Computed values

Within DFT (r2SCAN), Ag1 Al6 [P1̄] is found to have a λ at the reflectance dip of 670 nm and a minimum reflectance of the dip of 79 %. Within DFT (PBEsol), Co5 Zr1 [F4̄3m] is found to have a magnetization M of 1.09 μ_B/atom. Within r2SCAN+rVV10, Al4 S7 Zn1 [Pmn2₁] is found to have an electron effective mass me* along the c direction of 0.41 m_0, a me* along a of 0.68 m_0 and a me* along b of 0.71 m_0. Al1 Fe1 Ga1 Rh3 [I4/mmm] was studied in PBEsol+SOC, where its density of states N(E) averaged over approximately EF ± 0.4 eV equals 0.558 states/eV per atom, its maximum atom-resolved spin moment equals 3.150 Bohr magnetons and its largest absolute orbital contribution to an atom's magnetic moment equals 0.051 Bohr magnetons. Cr4 Cu1 Se8 Ti1 [F4̄3m] was studied in r2SCAN+U and HSE06, where its max. thickness-shear k² equals 1.4 %, its largest thin-film piezoelectric coefficient e31,f equals 0.29 C/m² and its maximum piezoelectric energy-harvesting figure of merit (FOM) equals 0.59 GPa. La3 Mg1 O12 Ti4 [P1] was studied in r2SCAN+U, where its Vzz(Mg) equals -2.01 ×10²¹ V/m², its electric field gradient asymmetry η at the magnesium nucleus equals 0.11, its absolute value of the nuclear quadrupole coupling constant of magnesium equals 9.67 MHz and its highest pure quadrupole resonance frequency of magnesium equals 2.89 MHz. Within DFT (r2SCAN), Tb2Pd2In [P4/mbm] is found to have an optical dielectric constant (real part, 633 nm) of -1.7 and an imaginary part of the dielectric constant at a wavelength of 633 nm of 14. Within optB88-vdW, In4GaSb5 [Imm2] (remark: doubtful: it includes the strain energy of another functional's geometry) is found to have a formation energy per atom of -0.10 eV/atom. Within HSE06+D3, zinc-blende aluminium arsenide [F4̄3m] is found to have a formation energy per atom of -0.55 eV/atom. As measured, it has a formation enthalpy of -116.3 kJ/mol (298.15 K). Hf1 In2 Mg1 O6 [R3] (300 K) was studied in DFT (r2SCAN), where its frequency ω at which the normalized cumulative κL of 100 nm grains reaches 50% equals 70 cm-1 and its frequency ω at which the normalized cumulative κL of 100 nm grains reaches 90% equals 172 cm-1. Within DFT (r2SCAN), Ir7 Si6 Ti4 [Im3̄m] is found to have an electronic density of states at the Fermi level N(EF) of 0.28 per eV per atom. The (10-13) surface of InGeSe3 [P-31m] (ending in Se over Se, Ge (out of GeSe), Se (out of GeSe), In, Se and Se, from the bulk band edges) was studied in r2SCAN+rVV10, where its valence band maximum below the vacuum level equals 5.99 eV. SrCaSi [Pnma] was studied in DFT (r2SCAN), where its u_rms(Si) along a at 298 K equals 0.107 Å, its rms vibrational amplitude of Si in the b direction at 298 K equals 0.102 Å and its rms displacement of Si along c at 298 K equals 0.104 Å. Co2TiIn [P4/mmm] was studied in DFT (r2SCAN), where its shear modulus G equals 85 GPa and its modulus of elasticity equals 211 GPa. Within DFT (r2SCAN), Ga4Al2As3Bi3 [P3m1] (on the lattice of Ga4Al2As3Sb3) is found to have a c44 of 28.72 GPa, a Voigt-Reuss-Hill Poisson ratio ν_VRH of 0.285, a polycrystalline P-wave velocity of 4.228 km/s, a S-wave velocity of the polycrystalline material of 2.319 km/s and a ΘD (elastic) of 260.0 K. Ti3Pt2Ga [P4/mmm] was studied in DFT (r2SCAN), where its magnetization M equals 0.00 μ_B/atom. the cubic TiW(110) [bcc (110)]/β-Ba₂TiO₄(101̄) contact was studied in r2SCAN+rVV10 with HSE06 band edges (remark: this method failed a lab check: a barrier's change between two metals on one substrate), where its Schottky barrier to the conduction band equals 1.30 eV and its Schottky barrier to the valence band equals 4.46 eV. titanium [Im3̄m] was studied in hybrid DFT (HSE06), where its cell volume per atom equals 17.2 Å^3/atom. In the lab, it shows a volume of 17.68 Å³/atom (298 K, diffraction). N-type conduction in caesium silver antimony chloride double perovskite [Fm3̄m] was studied in HSE06 with spin–orbit coupling, where its S at carrier concentration 1e+18 cm⁻³ and T = 900 K equals -628 μV K⁻¹, its S at carrier concentration 1e+19 cm⁻³ and T = 900 K equals -430 μV K⁻¹, its S at carrier concentration 1e+20 cm⁻³ and T = 900 K equals -237 μV K⁻¹ and its S at carrier concentration 1e+21 cm⁻³ and T = 900 K equals -74 μV K⁻¹. InGaP2 [Pmc21] was studied in PET-MAD-S 1.6 (machine-learned potential), where its average lattice thermal conductivity at 300 K equals 47.92 W m-1 K-1 and its isotropic average of the lattice thermal conductivity tensor at 300 K in the absence of isotopic disorder equals 49.16 W m-1 K-1. Within DFT (r2SCAN), a nitrogen–yttrium defect pair (NO–YHf) in monoclinic hafnium dioxide (remark: the host may rearrange around N_O–Y_Hf(+2)) is found to have a (2+/3+) level relative to the valence band maximum of 0.71 eV. Within r2SCAN with spin–orbit coupling, Bi4 O11 V2 [P2₁/c] is found to have a hole-band spin splitting of 0.00 meV, a coefficient α of the SOC-induced valence-band spin splitting of 0.00 eV Å, a conduction-band spin splitting of 0.00 meV and a conduction-band spin-splitting coefficient α of 0.00 eV Å. Within r2SCAN with HSE06 band edges, Ge on B's site in CaSi(BO3)2 [R-3] (in the growth that favours it most) is found to have a formation energy E_f of the defect with charge +1 for a Fermi level at the top of the valence band of -2.24 eV, a formation energy E_f of the defect with charge 0 for a Fermi level at the top of the valence band of 2.93 eV and a formation energy E_f of the defect with charge -1 for a Fermi level at the top of the valence band of 7.75 eV. ordered Ga₀.₂Al₀.₈Sb [Imm2] was studied in a calculation of effective masses (r2SCAN on HSE06's structure, without spin-orbit coupling), where its splitting between the top two valence bands at the VBM equals 0.01 eV.